Calculated properties

θ-Al₂O₃, nitrogen–vacancy defect pair (NO–VAl)
functional: hybrid DFT (HSE06)
remark: N_O–v_Al(-4) may not be converged; N_O–v_Al can rearrange into a lower defect; v_Al(-3) may not be converged
E_bind for (N_O–V_Al)[4-] from N_O[-] + V_Al[3-] (energy released on pairing): -1.31 eV

C40 MoSi₂
functional: DFT (r2SCAN)
atomic volume: 13.3 Å³/atom
measured: MoSi2 (I4/mmm): volume 13.42 Å³/atom (diffraction)

MgPt2Al2 (Pmmn)
functional: DFT (r2SCAN)
stiffness coefficient c11: 189 GPa
stiffness coefficient c12: 81.7 GPa
stiffness coefficient c13: 130 GPa
stiffness coefficient c22: 192 GPa
stiffness coefficient c23: 100 GPa
stiffness coefficient c33: 184 GPa

C₉H₁₅F₃O₃ (P6₃)
functional: hybrid DFT (HSE06)
theoretical E_gap: 6.46 eV

Sn₅SeS₄ (C2/m), p-type transport
functional: r²SCAN + spin-orbit coupling
remark: The undoped crystal's own electrons and holes change the coefficient by 10 μV/K or more up to 10¹⁹ per cm³ at 300 K, up to 10²⁰ at 600 K and up to 10²⁰ at 900 K, and the second set's often at heavier doping and lower temperature too. Those values, of which some even have their sign reversed, hang on the gap, and on giving electrons and holes the same relaxation time. r2SCAN usually makes a gap too narrow. HSE06 gives these bands a gap of 0.13 eV
maximum S²σ/τ at 600 K for abs(S) ≥ 100 μV/K: 36 ×10¹⁰ W/(m K² s)
maximum S²σ/τ at 900 K for abs(S) ≥ 100 μV/K: 84 ×10¹⁰ W/(m K² s)

Cd₂Zn₂STe₂Se (Pm)
functional: r²SCAN+SOC
enthalpy of formation: -0.65 eV atom⁻¹

YAg(CO₃)₂ (C2/c)
functional: DFT (r2SCAN)
vibrational free energy F_vib at T = 50 K: 98 meV/atom
vibrational free energy F_vib at T = 100 K: 95 meV/atom
vibrational free energy F_vib at T = 200 K: 84 meV/atom
vibrational free energy F_vib at T = 298 K: 65 meV/atom
vibrational free energy F_vib at T = 600 K: -22 meV/atom
vibrational free energy F_vib at T = 1000 K: -187 meV/atom

LaCo9Ga4 (I4/mcm)
functional: DFT (r2SCAN)
n(Ga 4s) per atom summed over filled states: 1.3
centre of gravity of the occupied Ga 4s states with respect to the Fermi energy: -7.24 eV
n(Ga 4p) per atom summed over filled states: 2.6
centre of gravity of the occupied Ga 4p states with respect to the Fermi energy: -3.66 eV

SrCu4P2 (R-3m)
functional: HISS
atomic volume: 15.9 Å³/atom

In₄TeSeS₂ (Cm)
functional: HLE17
hole effective mass (harmonic mean over directions): 0.354 m0

KRuRhAs2 (I-4m2)
functional: DFT (r2SCAN)
DOS at EF: 0.27 per eV per atom

AmAtF (P4/nmm)
functional: r²SCAN+rVV10 shifted to the HSE06 gap
theoretical absorption threshold measured from the band-gap energy: 0.61 eV
E_onset (direct absorption, α = 10/μm): 2.97 eV
direct-transition absorption coefficient α(589 nm): 0.11 per μm
photovoltaic efficiency limit of a 0.5 μm film from direct optical transitions: 11.1 %

α-TeI
functional: r²SCAN+rVV10
mean Bader charge on tellurium atoms: 0.27 e
mean Bader charge on iodine atoms: -0.27 e

MgIn₆Br₈ (R3̄)
functional: r²SCAN+rVV10
modulus of the indium nuclear quadrupole coupling e²Qq/h: 79.5 MHz
frequency of the uppermost In NQR line: 13.0 MHz

SrSn₂Sb₂ (R3̄m)
functional: hybrid DFT (HSE06)
theoretical E_gap: 0.00 eV

Zn₃CuSe₄ (P4̄3m)
functional: SevenNet-0 (machine-learned potential)
bulk elastic modulus: 59 GPa

SrAu₉Bi₂ (R3̄m)
functional: DFT (r2SCAN)
average Bader volume of Sr: 18.8 Å³
average Bader volume of Au: 20.9 Å³
average Bader volume of Bi: 25.3 Å³

Cu2O(SeO3) (P21/c)
functional: DFT (r2SCAN)
remark: without LO-TO splitting
ω_max(Γ): 802 cm^-1
measured: Cu2O(SeO3) (cubic P2_13, P213): highest zone-centre phonon 831 cm⁻¹ (single crystal, 20 K, IR reflectance)

Ag3Sc3AlSe8 (R-3m)
functional: DFT (r2SCAN)
reflectance at 450 nm: 28 %
reflectance at 550 nm: 29 %
reflectance at 633 nm: 26 %
reflectance at 650 nm: 25 %

PtBe(210) surface (P2₁3)
functional: DFT (r2SCAN)
WF: 4.79 eV

tetragonal BaHI(001) covered by rhombohedral MoS₂(0001)
functional: r²SCAN+rVV10 with HSE06 band edges
band offset VBM(MoS₂) − VBM(BaHI): 0.24 eV
band offset CBM(MoS₂) − CBM(BaHI): -1.84 eV

La3Co8 (Im-3m)
functional: DFT (r2SCAN)
magnetic moment: 1.03 μB per atom

NbCo2Pt (Fm-3m)
functional: LAK
atomic volume: 14.6 Å³/atom

ZrAg₅Ga (P4/mmm)
functional: SevenNet-0 (machine-learned potential)
lowest optical-branch frequency at the BZ center (negative for an imaginary mode): 67.18 cm^-1

In₄NAs₃ (Amm2), -2.25% biaxial strain in the (001) plane
functional: MACE-MPA-0 (machine-learned potential)
remark: without LO-TO splitting
ω_max(Γ): 414 cm^-1

Ni3Ge (P63/mmc), +2.4% uniaxial strain along [1-100]
functional: hybrid DFT (HSE06)
atomic volume: 11.1 Å³/atom

PbHfGeO5 (C2/c)
functional: DFT (r2SCAN)
E_hull: 12 meV/atom
atomisation energy per atom: 5.85 eV atom⁻¹
density: 7.84 g/cm3
spin-orbit-corrected formation energy per atom: -2.399 eV atom⁻¹

Tl₃BSe₃ (P2₁/m), thallium self-interstitial (Tlᵢ), in the growth that favours it most
functional: r²SCAN+rVV10 with HSE06 band edges
defect formation energy at the valence band maximum (q = +1): 0.81 eV
defect formation energy at the valence band maximum (q = 0): 1.78 eV

Ca₃In₂As₄ (Pnnm), n-type carriers
functional: r²SCAN + spin-orbit coupling
remark: The undoped crystal's own electrons and holes change the coefficient by 10 μV/K or more up to 10¹⁸ per cm³ at 900 K, and the second set's often at heavier doping and lower temperature too. Those values hang on the gap, and on giving electrons and holes the same relaxation time. r2SCAN usually makes a gap too narrow. HSE06 gives these bands a gap of 0.82 eV
absolute Seebeck coefficient S(T = 600 K) at doping level N = 1e+18 cm⁻³: -374 μV K⁻¹
absolute Seebeck coefficient S(T = 600 K) at doping level N = 1e+19 cm⁻³: -218 μV K⁻¹
absolute Seebeck coefficient S(T = 600 K) at doping level N = 1e+20 cm⁻³: -151 μV K⁻¹

Y₃MgRhIr₂In₂ (Amm2)
functional: DFT (r2SCAN)
enthalpy of formation: -0.78 eV atom⁻¹

beta-K₂Te₂
functional: GW (G0W0@r²SCAN)
theoretical E_gap: 2.25 eV

Ta3V3N10 (Amm2), +0.5% biaxial strain in the (001) plane
functional: TM
hole effective mass (harmonic mean over directions): 0.450 m0